Task: estimate the GGA-PBEsol result for monoclinic Co1 Fe1 Hf1 Mn2 Si4 Zr1 (P2).
Answer: mean atomic volume 13.6 A^3/atom

Task: estimate the r²SCAN result for AmO2 (I41/amd).
Answer: mean atomic volume 17.0 A^3/atom
Measurements on AmO2 (Fm-3m) find a volume of 12.95 Å³/atom (diffraction).